DFT results

At the PBEsol+DMFT at 600 K with a fixed double counting, paramagnetic level, CaNi3 (space group R-3m) (double counting: fixed, kelvin: 600) shows a calculated paramagnetic-phase band gap from dynamical mean-field theory of 0.0 eV, a m*/m_band (DMFT) of 1.9, a Sommerfeld constant per formula unit calculated within DMFT of 26.2 mJ/(mol K²), a largest dynamically screened local magnetic moment along a single axis in the paramagnetic phase (DMFT) of 0.2 Bohr magnetons and a largest DMFT instantaneous on-site magnetic moment (z component) of 0.98 Bohr magnetons. In the lab, CaNi3 (R-3m) shows a band gap of 0 eV (a metal, no gap) and a Sommerfeld coefficient of 36.28 mJ/(mol K²) (with spin fluctuations fitted by a separate term, at a low temperature, by heat-pulse relaxation calorimetry, on a single crystal).
At the PET-OMAD-S (machine-learned potential) level, Rb3KI4 (space group Pm-3m) shows an orientation-averaged linear thermal expansion coefficient α_L(300 K) of 48.88 10⁻⁶/K, a mean Gruneisen parameter ⟨γ⟩ (300 K) of 1.796, a Cp (300 K) of 213.76 J/(mol K) and an entropy at 298.15 K of 472.88 J/(mol K).
According to PBEsol, Hf1 N3 Ti2 (space group I4/mmm, No. 139) has a wavenumber of the lowest-lying optical phonon at the Brillouin zone centre (negative if imaginary) of 162.6 cm^-1, an orientation-averaged linear thermal expansion coefficient α_L(300 K) of 6.308 10⁻⁶/K, a mean Gruneisen parameter ⟨γ⟩ (300 K) of 1.726, a Cp (300 K) of 115.56 J/(mol K) and an entropy at 298.15 K of 107.88 J/(mol K).
At the PET-MAD, anharmonic (SCPH), at 300 K, on a structure that the potential relaxed and DFT didn't level, Rb2CaSnPo4 (space group I-42m) (temperature: 300) shows a volume at 300 K from SCPH with a machine-learned potential of 41.59 Å^3/atom and a vibrational entropy at 300 K from SCPH with a machine-learning potential of 430.4 J/(mol K).